DFT results

Calculations on HfTi2Al [Cmcm, #63] with r2SCAN yield an interband imaginary permittivity ε″ at 0.5 eV of 90, an interband imaginary permittivity ε″ at 0.75 eV of 57, an interband imaginary permittivity ε″ at 1 eV of 41, an interband imaginary permittivity ε″ at 1.25 eV of 34, an interband imaginary permittivity ε″ at 1.5 eV of 25 and an interband imaginary permittivity ε″ at 2 eV of 23.
Calculations on (VO)2F4·3H2O [C2/c, #15] with r²SCAN+U+rVV10 (remark: without LO-TO splitting) yield a highest optical phonon frequency at Γ of 3513 1/cm.
With r2SCAN, we obtain for La3Rh4Ga4 [C2/m, #12] a computed VBM–CBM gap of 0.00 eV.
With r2SCAN, we obtain for Dy3CuSiS7 [P63, #173] (remark: 4f levels left out) an E above hull of 0.0 meV per atom and a density ρ of 5.57 g/cm3. In experiments on Dy3CuSiS7 (P63), the density is 5.591 g/cm³ (hexagonal, calculated from X-ray cell).
Calculations on Cu3NiCl8 [C2/m, #12] with HSE06 yield a highest Ni on-site moment magnitude within atom-centered spheres of 1.68 μB, a highest Cu on-site moment magnitude within atom-centered spheres of 0.67 μB and a highest Cl on-site moment magnitude within atom-centered spheres of 0.18 μB.
Calculations on InTi5N4 [P63/mmc, #194] with r2SCAN yield a bulk modulus of 213 GPa.
Calculations on C2H2N6 [P21/c, #14] with r²SCAN+rVV10 yield a mean atomic volume of 9.3 Å³/atom. Measurements on it find a volume of 9.93 Å³/atom (298 K, diffraction).
Calculations on p-type conduction in CsGeTaS5 [P-1, #2] with r²SCAN + spin-orbit coupling (remark: The undoped crystal's own electrons and holes change the coefficient by 10 μV/K or more up to 10¹⁸ per cm³ at 900 K, and the second set's often at heavier doping and lower temperature too. Those values hang on the gap, and on giving electrons and holes the same relaxation time. r2SCAN usually makes a gap too narrow. HSE06 gives these bands a gap of 1.70 eV) yield a thermoelectric power (TEP) at 900 K with doping of 1e+18 per cubic centimetre of 470 μV K⁻¹, a thermoelectric power (TEP) at 900 K with doping of 1e+19 per cubic centimetre of 585 μV K⁻¹, a thermoelectric power (TEP) at 900 K with doping of 1e+20 per cubic centimetre of 391 μV K⁻¹ and a thermoelectric power (TEP) at 900 K with doping of 1e+21 per cubic centimetre of 198 μV K⁻¹.
With r2SCAN, we obtain for SrCuTeF [P4/nmm, #129] a Cu 3d electron count per atom (filled states) of 9.9, a barycentre of the filled part of the Cu 3d band referenced to the valence band edge E_v of -2.32 eV, a Te 5s electron count per atom (filled states) of 1.8, a barycentre of the filled part of the Te 5s band referenced to the valence band edge E_v of -11.71 eV, a Te 5p electron count per atom (filled states) of 5.1 and a barycentre of the filled part of the Te 5p band referenced to the valence band edge E_v of -3.23 eV.
With r2SCAN, we obtain for BiTiGeO6 [P-31c] an unscreened Drude plasma frequency ħω_p of 2.24 eV, a lowest unscreened intraband plasma energy over electric-field directions of 1.90 eV, an energy of the lowest plasmon mode of 1.07 eV, an extent of the optically clear region above the plasmon energy of 0.00 eV, a percentage of solar radiation absorbed by an opaque slab of 75 % and a T_vis of a 10 nm film of 68 %.
With HSE06, we obtain for HfZr3Sb2P2 [P3m1, #156] (-1% (10-10) biaxial strain) a mean atomic volume of 20.6 Å³/atom.
Calculations on CaNiIrGe2 [I-4m2] with r2SCAN yield a CIELAB lightness of 71, an a* value of 8, a CIELAB b* (+ yellow, − blue) of 3 and a colour coordinate C* (CIELAB) of 9.